Computed values

* barium indium aluminum selenide (BaInAlSe4) [Ama2, no. 40]: r2SCAN+rVV10 computed least direct gap 2.80 eV
* wurtzite GaN [P63mc], -1.5% biaxial strain in the (0001) plane: GFN1-xTB (tight binding) volume 12.7 Å³ per atom [experimental value: unstrained GaN (P63mc): volume = 11.52 Å³/atom (diffraction)]
* cerium rhodium silicide (CeRhSi) [Pnma, no. 62]: DFT-r2SCAN computed least direct gap 0.20 eV
* iridium silicide (Ir3Si) [I4/mcm, no. 140], compare: mixture: LDA against the same mixture energy in LDA above the mixture of its competing phases 2 meV per atom
* Co-Ga compound CoGa4 [I4/mmm, no. 139]: DFT-r2SCAN energy of formation -0.02 eV per atom
* BaCaCdBiAs [Cmc2_1, no. 36]: HSE06 with spin-orbit coupling Rashba coefficient of the valence edge in HSE06 0.80 eV Å, overall share of the conduction edge's spins on one axis in HSE06 96 %, excess of the least direct gap over the band gap with spin-orbit coupling in HSE06 0.01 eV, overall share of the valence edge's spins on one axis in HSE06 57 %, valley splitting of the valence edge in HSE06 0.000 meV
* tungsten rhenium telluride (WReTe2) [P-6, no. 174]: r2SCAN+rVV10 highest plasma frequency 1.77 eV, ratio of the highest to the middle plasma frequency 4.6
* chromium vanadium oxide (CrV2O3) [P4/mmm, no. 123]: DFT-PBE density 5.62 g/cm³, energy above competing phases 78 meV/atom, cohesive energy 5.86 eV/atom, states at Fermi level 0.54 per eV per atom
* Sr3Co2O6 [C2/m]: r2SCAN+U magnetisation 0.00 T [experimental value: Sr3Co2O6 (R-3c): saturation moment per atom = 0.4091 μB (powder, in a saturating field, SQUID magnetometry)]
* Ge2SiC [P-4m2, no. 115], +1.5% equibiaxial strain in (001): DFT-r2SCAN density of states within about 0.2 eV of the Fermi level 0.040 states/eV per atom, energy relative to the unstrained cell 4.785 meV/atom, mean in-plane stress, positive in tension 3.099 GPa
* calcium tin nitride (CaSnN2) [R-3m, no. 166]: DFT-HSE06 computed band gap 2.88 eV [experimental value: band gap = 2.3 eV (UV-vis diffuse reflectance)]
* lithium tantalum niobium oxide (Li2TaNbO6) [R3, no. 146], arsenic-on-oxygen substitution (site 1 of 2), 1 in every 24 substituted: HSE06@PBE computed widest gap near the Fermi level 1.887 eV, computed gap between filled and empty levels 1.568 eV, net spin moment of the cell 1 μB, largest spin moment on one atom 0.232 μB
* gamma TiAl, +1% strain applied along the [110] axis: RPBE volume 16.6 Å³ per atom
* Te2Se [R3m, no. 160]: HSE06+D3 computed least direct gap 0.91 eV, density 6.46 g/cm³, energy above competing phases 93 meV/atom
* cesium silver gold antimonide (Cs3AgAu2Sb2) [C2/m, no. 12]: r2SCAN+rVV10 computed band gap 1.29 eV
* Ac2PdTl4In4 [P4/mmm]: DFT-PBEsol logarithmic mean energy of the phonons that couple 6.5 meV, London penetration depth without defects 54 nm, coherence length without defects 1272 nm, product of λ and the phonons' mean square energy 34 meV²
* HfWTiC3 [P3m1]: PET-OMAD-S (machine-learned potential) shear modulus (Hill average) 176.3 GPa, Young's modulus (Hill average) 436.0 GPa, elastic constant C11 505.3 GPa, elastic constant C12 148.2 GPa, elastic constant C13 177.8 GPa, elastic constant C33 462.0 GPa
* BaAlGeH [P3m1, no. 156]: DFT-PBEsol lattice constant a 4.330 Å, lattice constant c 5.103 Å, density 4.770 g/cm³, mean distance to the nearest neighbour 2.148 Å, shortest distance from Ge to its first shell of neighbours 2.537 Å, longest distance from Ge to its first shell of neighbours 2.537 Å [experimental value: a = 4.344 Å (295 K, powder X-ray diffraction)]
* NiMnN2 [R-3m]: DFT-r2SCAN density 6.76 g/cm³, cohesive energy 4.53 eV/atom, states at Fermi level 0.023 per eV per atom
* arsenopyrite-type RuAsS: PET-OMAD-S (machine-learned potential) (remark: without LO-TO splitting) top optical phonon 449 cm⁻¹
* Li5Sb [P6/mmm]: DFT-r2SCAN volume 17.6 Å³ per atom
* Ni-Cu-Al compound NiCuAl [P3m1, no. 156]: EAM (force field) (remark: doubtful: it relaxed to a cell whose proportions differ from the given one's by over 8%) lowest optical phonon at the zone centre (negative if imaginary) 83.74 cm⁻¹
* quadruple perovskite CaCu3Fe4O12 [Im-3, no. 204], j: 1.0, double counting: fixed, kelvin: 600: PBEsol+DMFT at 600 K with J = 1 eV and a fixed double counting, paramagnetic paramagnet's gap by DMFT 0.0 eV, paramagnet's largest lasting local moment along one axis by DMFT 3.3 μB, largest instantaneous local moment along one axis by DMFT 3.52 μB
* NbSe2I2 [C2/m, no. 12], start: r²SCAN: GW (G0W0 from r2SCAN) computed band gap 2.00 eV